First-principles data

CaAu2Ga3 (C2/m, No. 12) / r²SCAN / atomic volume 19.5 Å³ per atom
Hf2RuAl3 (P6_3/mmc, No. 194), +3.6% [11-20] uniaxial strain / r²SCAN / atomic volume 17.0 Å³ per atom
NiGeTaO6 (P42nm) / r2SCAN+U / atomic volume 10.2 Å³ per atom
Na2AlNbO5 (Cc, No. 9) / r²SCAN / atomic volume 12.0 Å³ per atom
K3Tm3NpS8 (R-3m) / r2SCAN+rVV10 / atomic volume 26.4 Å³ per atom
Fe2Rh9Zn (P4/mmm, No. 123) / r²SCAN / atomic volume 13.5 Å³ per atom
L12 TiPt3 (Pm-3m, No. 221) / HSE06 / atomic volume 14.9 Å³ per atom [expt.: volume = 14.80 Å³/atom (diffraction)]
Cd3(TeO3)2Cl2 (C2/m, No. 12) / r2SCAN+rVV10 / atomic volume 18.5 Å³ per atom
Sc5SeS4 (Immm) / r²SCAN / atomic volume 18.2 Å³ per atom
Sc2TaCo2 (Cmmm) / MACE-MPA-0 (machine-learned potential) / atomic volume 17.3 Å³ per atom
Rb2TlFeCl6 (R-3m, No. 166) / r2SCAN+U+rVV10 / atomic volume 30.7 Å³ per atom
C6H18FeHgN4Sb2Se5 (P-1, No. 2) / r2SCAN+rVV10 / atomic volume 12.4 Å³ per atom [expt.: volume = 12.63 Å³/atom (296 K, diffraction)]
YWN3 (R3c, No. 161), -2% [11-20] uniaxial strain / r²SCAN / atomic volume 12.2 Å³ per atom
MoMnFeAl (P4mm, No. 99), under biaxial strain of +1.2% in the (100) plane / HSEsol / atomic volume 12.3 Å³ per atom
SbP (C2/m) / r2SCAN+rVV10 / atomic volume 26.9 Å³ per atom
NaN3 (C2/m, No. 12) / r²SCAN / atomic volume 14.0 Å³ per atom
LiTaTeO6 (R3, No. 146) / r²SCAN / atomic volume 11.3 Å³ per atom
famatinite InGa3As4 / CHGNet 0.3.0 (machine-learned potential) / atomic volume 25.4 Å³ per atom
SrScPO (Pmc2_1, No. 26) / SG4 / atomic volume 23.1 Å³ per atom
CoAl3 (P63/mmc) / EAM (force field) / atomic volume 16.4 Å³ per atom
Rh2ZnAl8 (C2/m) / r²SCAN / atomic volume 15.3 Å³ per atom
KLa2NbO6 (C2/m, No. 12), under biaxial strain of +2% in the (001) plane / PBEsol / atomic volume 15.8 Å³ per atom
Y3Zn2Ga (P-3m1, No. 164) / SevenNet-0 (machine-learned potential) / atomic volume 23.0 Å³ per atom
CsMg2Zn2As3 (Pmmm, No. 47) / SevenNet-l3i5 (machine-learned potential) / atomic volume 25.9 Å³ per atom